SrMgPF in R-3m by r2SCAN => E_f -2.29 eV per atom
Cr2TiTe2Se2 in P2_1/m, No. 11, 2/2 superlattice by r2SCAN => E_f -0.79 eV per atom
Sc3InO2 in Pmmn by r2SCAN => E_f -2.30 eV per atom
SrCe2O4 in Pnma, No. 62 by r²SCAN+U => E_f -3.56 eV per atom
BaLaMg2Rh in P4/mmm, No. 123 by r2SCAN => E_f -0.36 eV per atom
Ca3Cu7MgZn in R-3m, R-3m order with 0% unlike pairs by r2SCAN => E_f -0.10 eV per atom
TaHfInC in P-3m1, No. 164 by PBEsol => E_f -0.62 eV per atom
MgGa in I4_1/a, No. 88 by r2SCAN => E_f -0.17 eV per atom [observed: formation enthalpy -26 kJ/mol (referred to solid Mg and solid Ga)]
WMoRh2 in P4/mmm, No. 123 by PET-OMat-S (machine-learned potential) => E_f -0.17 eV per atom
WAs in Cmcm, No. 63 by PBEsol => E_f 0.11 eV per atom
MgTe3O8 in P4_2/m, No. 84 by r²SCAN+rVV10 => E_f -1.41 eV per atom
BaBiVO5 in P-1 by r2SCAN => E_f -2.52 eV per atom
AgInGa11 in C2/m by r2SCAN => E_f 0.15 eV per atom
BaSrMg2F8 in I-4, No. 82 by r2SCAN => E_f -3.94 eV per atom
XeCl2 in I4/mmm by SevenNet-0+D3(BJ) (machine-learned potential) (remark: doubtful: it relaxed to a cell whose proportions differ from the given one's by over 8%) => E_f 0.02 eV per atom
CaCu7Mn4AlGe3Se16 in P1 by HSE06 => E_f -0.68 eV per atom
LiPtGa in P6_3/mmc, No. 194 by r2SCAN => E_f -0.73 eV per atom
Li2MnI4 in I-42m, No. 121 by r²SCAN+U+rVV10 => E_f -1.09 eV per atom
Ti2Fe2Rh2ZnAl in P-4m2 by PBEsol => E_f -0.60 eV per atom
LaRuSnSi in P2_1/m, No. 11 by r2SCAN => E_f -0.84 eV per atom
Y6BiSb2Se3 in C2/m by r²SCAN+rVV10 => E_f -1.67 eV per atom
C14 HfMn2 by MS2 => E_f -0.22 eV per atom [observed: formation enthalpy -61 kJ/mol (by direct synthesis calorimetry)]
Fe2CoNi2Ir7 in Cmmm, No. 65, 1/1 superlattice by HSE06 (remark: doubtful: it includes the strain energy of another functional's geometry) => E_f -0.08 eV per atom
PdPtAuB in R3m, No. 160 by r2SCAN => E_f -0.16 eV per atom